formula	experiment	functional	theoretical least direct gap [eV]	quasiparticle weight at valence top	quasiparticle weight at conduction bottom
tetradymite-type Sb2Te2Se	band gap = 0.34 eV (296 K, optical transmission)	GW (G0W0 from HSE06)	0.44	0.77	0.78